Simulation summary

Q: What does r2SCAN give for cubic TiIrZnAl (space group F-43m)?
A: The max. thickness-shear k² is 0.6 %, the maximum effective transverse piezoelectric coefficient e_31,f is 0.57 C/m² and the maximum harvesting FOM (e_31,f)²/(ε_0ε_r) is 0.7 GPa.

Q: What does HSE06 give for trigonal LiInRuH6 (space group P312)?
A: The calculated lowest direct band-gap energy E_dir is 3.199 eV.

Task: estimate the r2SCAN+rVV10 result for tetragonal CePuAs2 (space group P4/mmm).
Answer: Re(ε) at 633 nm 8.3 and imaginary part of the relative permittivity at 633 nm 10

Task: estimate the r2SCAN result for orthorhombic Ni8InSn2 (space group Immm).
Answer: Ni 3d PDOS per atom integrated over occupied states 8.9, occupied Ni 3d band center relative to the Fermi level -1.68 eV, In 5s PDOS per atom integrated over occupied states 1.3, occupied In 5s band center relative to the Fermi level -6.88 eV, In 5p PDOS per atom integrated over occupied states 2.6 and occupied In 5p band center relative to the Fermi level -3.84 eV

Task: estimate the r2SCAN result for tetragonal HfZr2Pd4Sb4 (space group I-42m) (at 300 K).
Answer: cubic anharmonicity of the forces at classical thermal amplitudes as a percentage of the harmonic term 15, percent of heat-carrying phonon scattering due to four-phonon processes 3 and coherence contribution to lattice thermal conductivity in percent 1

Q: What does r2SCAN+rVV10 give for WMnFeAl (space group F-43m)?
A: The enthalpy of formation is -0.11 eV per atom.

Q: What does r2SCAN+rVV10 give for triclinic C12H5Cl5 (space group P-1)?
A: The electron band mass is 2.60 m₀.

Q: What does rev-vdW-DF2 give for cubic ScAu (space group Pm-3m)?
A: The a-axis lattice constant is 3.377 Å.
As measured, ScAu (Pm-3m) has a = 3.369 Å (experimental lattice constant quoted from earlier work).

Task: estimate the r2SCAN result for orthorhombic dimagnesium germanide (space group Pnma).
Answer: Ge 4s PDOS per atom integrated over occupied states 1.7, occupied Ge 4s band center relative to the Fermi level -8.60 eV, Ge 4p PDOS per atom integrated over occupied states 4.5 and occupied Ge 4p band center relative to the Fermi level -2.52 eV

Task: estimate the r2SCAN result for cubic Mg3Ni20P6 (space group Fm-3m).
Answer: bulk modulus B 189 GPa

Task: estimate the r2SCAN result for TaNb3Mn2 (space group Fmm2).
Answer: magnetic moment per atom 0.48 μB per atom

Q: What does r2SCAN+U give for triclinic Sr3ZnCoO6 (space group P-1)?
A: The electron band mass is 15.00 m₀.

Q: What does r2SCAN+SOC give for holes in Cu2SnSeS2 (space group Cmc21) (remark: The undoped crystal's own electrons and holes change the coefficient by 10 μV/K or more up to 10¹⁹ per cm³ at 300 K, up to 10²⁰ at 600 K and up to 10²⁰ at 900 K, and the second set's often at heavier doping and lower temperature too. Those values, of which some even have their sign reversed, hang on the gap, and on giving electrons and holes the same relaxation time. r2SCAN usually makes a gap too narrow. HSE06 gives these bands a gap of 0.60 eV)?
A: The Seebeck coefficient S at T = 900 K and doping concentration 1e+18 cm⁻³ is -61 μV/K, the Seebeck coefficient S at T = 900 K and doping concentration 1e+19 cm⁻³ is -44 μV/K, the Seebeck coefficient S at T = 900 K and doping concentration 1e+20 cm⁻³ is 113 μV/K and the Seebeck coefficient S at T = 900 K and doping concentration 1e+21 cm⁻³ is 155 μV/K.

Task: estimate the HSE06 result for V3W(PO4)6 (space group P1).
Answer: calculated energy band gap 2.75 eV

Q: What does r2SCAN give for tetragonal Zr4ReZn3 (space group P4/mmm)?
A: The Zr 4d PDOS at E_F (states/eV/Zr atom) is 0.54, the Re 5d PDOS at E_F (states/eV/Re atom) is 0.24 and the Zn 3d PDOS at E_F (states/eV/Zn atom) is 0.009.

Task: estimate the r2SCAN result for monoclinic K2Cu2US4 (space group C2/m).
Answer: electron density-of-states effective mass 11 m₀, conduction-band effective DOS at 300 K 9.7e+20 per cm³, splitting between the lowest CB and the next like-spin CB 0.15 eV, hole effective mass m_p* 1.9 m₀, hole density-of-states effective mass 5.3 m₀ and hole effective density of states (Nv) at 300 K 3e+20 per cm³